First-principles data

Within SevenNet-l3i5 (machine-learned potential), Au4SnSb (P4mm) (remark: doubtful: it relaxed to a cell whose proportions differ from the given one's by over 8%) is found to have a compression modulus of 93 GPa.

Within GGA-PBEsol, Ba3MgNb2O9 (P-3m1) is found to have a volume per atom of 13.5 Å^3/atom. As measured, it has a volume of 13.64 Å³/atom (diffraction).

V2MoRu3 (P4/mmm) was studied in r²SCAN (remark: metallic, and in good metals electrons carry most of the heat), where its B/G equals 2.77, its speed of longitudinal sound waves equals 6.29 km/s, its transverse speed of sound equals 3.11 km/s, its average acoustic velocity equals 3.49 km/s, its θ_Debye equals 433 K and its κ_L,min equals 1.2 W/m·K.

BaIn (Cmcm) was studied in isotropic Eliashberg theory in r2SCAN, where its superconducting T_c within the isotropic approximation to Eliashberg theory equals 0.0 K.